Simulation summary

Task: estimate the HSE06 result for monoclinic V$_4$Pb$_7$O$_8$F$_{18}$ in P2$_1$/c.
Answer: calculated band-gap energy 3.70 eV

Task: estimate the r2SCAN result for orthorhombic indium monosulfide in Pnnm (remark: without LO-TO splitting).
Answer: highest phonon wavenumber at q = 0 (without LO–TO splitting) 338 cm-1
Measurements on it find a highest zone-centre phonon of 317.6 cm⁻¹ (single crystal, 300 K, Raman scattering).

Q: What does r2SCAN give for neutral antisite Se on the Ag sublattice in monoclinic AgSeF$_5$ in Cc (28-atom cell, from the pure elements) (remark: doubtful: it includes the strain energy of another functional's geometry)?
A: The defect formation energy is 2.72 eV.

Q: What does r2SCAN shifted to the HSE06 gap give for cubic SnFeNbLi in F$\bar{4}$3m?
A: The refractive index extrapolated to infinite wavelength is 4.88, the optical dielectric constant is 23.8, the refractive index at 589 nm is 6.63, the direct optical absorption onset E$_{onset}$ at 1 μm⁻¹ is 1.77 eV, the calculated excess of the optical onset over the energy gap is 0.60 eV and the direct optical absorption onset E$_{onset}$ at 10 μm⁻¹ is 1.84 eV.

Q: What does vdW-DF3-opt2 give for BiSeBr in P63mc?
A: The formation energy is -0.68 eV per atom.

Q: What does r2SCAN+rVV10 give for amorphous Si88Zr12 oxynitride with 83% N (remark: a learned potential made the glass; this method failed its lab check; its conductivities tend to be low)?
A: The Allen-Feldman thermal conductivity at 600 K is 1.44 W/(m K).

Task: estimate the r2SCAN+U+rVV10 result for tetragonal Mn$_2$K$_3$Br$_5$Cl$_2$ in I4/mmm.
Answer: modulus of the chlorine nuclear quadrupole coupling e²Qq/h 12.1 MHz and highest zero-field quadrupole resonance frequency of the Cl nuclei 6.04 MHz

Q: What does r2SCAN+U+rVV10 give for monoclinic Fe$_2$NiCl$_6$ in C2/m?
A: The volume is 21.1 Å³ per atom.

Task: estimate the r2SCAN + SOC result for monoclinic ScAg$_5$F$_8$ in C2.
Answer: r2SCAN gap with SOC 1.28 eV

Task: estimate the r2SCAN+rVV10 result for orthorhombic ordered Rb$_{0.5}$Na$_{0.5}$NH$_2$ in Pnma.
Answer: square root of the a-axis mean-square displacement of N at 298 K 0.153 Å, r.m.s. amplitude of vibration of nitrogen parallel to the b axis at 298 K 0.174 Å, rms displacement of N along c at 298 K 0.149 Å, square root of the a-axis mean-square displacement of H at 298 K 0.225 Å, r.m.s. amplitude of vibration of hydrogen parallel to the b axis at 298 K 0.236 Å and rms displacement of H along c at 298 K 0.226 Å

Q: What does r2SCAN+U give for monoclinic VTi$_2$Ba$_3$O$_9$ in C2/m?
A: The splitting between the top valence band and the next same-spin band is 0.71 eV.

Q: What does r2SCAN give for AgSbF6 in Fm-3m?
A: The average Bader volume per Ag atom is 20.4 Å^3, the average Bader volume per Sb atom is 8.3 Å^3 and the average Bader volume per F atom is 16.6 Å^3.